According to r2SCAN+U, WMnPb$_{2}$O$_{6}$ (space group #225) has a volume per atom of 13 Å3/atom.
At the SevenNet-0 (machine-learned potential) level, Ge4AsP3 (space group I4mm) shows a volume per atom of 20 Å3/atom.
At the SCAN+rVV10 level, InSnP (space group I4mm) shows a volume per atom of 23 Å3/atom.
According to r2SCAN meta-GGA, HfTm$_{4}$N$_{5}$ (space group #87) has a volume per atom of 13 Å3/atom.
According to r2SCAN meta-GGA, Ca$_{2}$Si (space group #225) has a volume per atom of 31 Å3/atom.
According to r2SCAN meta-GGA, K2PbBe2F8 (space group R-3m) has a volume per atom of 13 Å3/atom. In experiments on it, the volume is 13.55 Å³/atom (diffraction).
At the r2SCAN meta-GGA level, wurtzite ZnS (space group #186) shows a volume per atom of 20 Å3/atom. Experiment gives it a volume of 19.81 Å³/atom (diffraction).
According to PET-OMat-S (machine-learned potential), B2 CoFe (space group Pm-3m) has a volume per atom of 11 Å3/atom. In experiments on CoFe (Pm-3m), the volume is 11.66 Å³/atom (diffraction).
According to r2SCAN meta-GGA, Ni$_{4}$V$_{2}$ZrAs$_{4}$ (space group #6) has a volume per atom of 15 Å3/atom.
According to DFT-LDA, GaInCu$_{2}$S$_{4}$ (space group #82) has a volume per atom of 19 Å3/atom.
At the r2SCAN meta-GGA level, ZrMgSc (space group #107) shows a volume per atom of 23 Å3/atom.
According to GAM, ZnB2SiO6 (space group R-3) has a volume per atom of 9 Å3/atom.
According to rVV10, C$_{6}$H$_{8}$N$_{2}$Te$_{2}$ (space group #14) (pressurized to 4.5 GPa) has a volume per atom of 10 Å3/atom.
According to DFT-LDA, AlS (space group #194) has a volume per atom of 21 Å3/atom.
According to r2SCAN meta-GGA, TaTe$_{2}$ (space group #139) has a volume per atom of 27 Å3/atom. Measurements on TaTe2 (C2/m) find a volume of 26.32 Å³/atom (diffraction).
At the r2SCAN meta-GGA level, Bi$_{2}$Ge$_{3}$S$_{6}$ (space group #12) shows a volume per atom of 24 Å3/atom.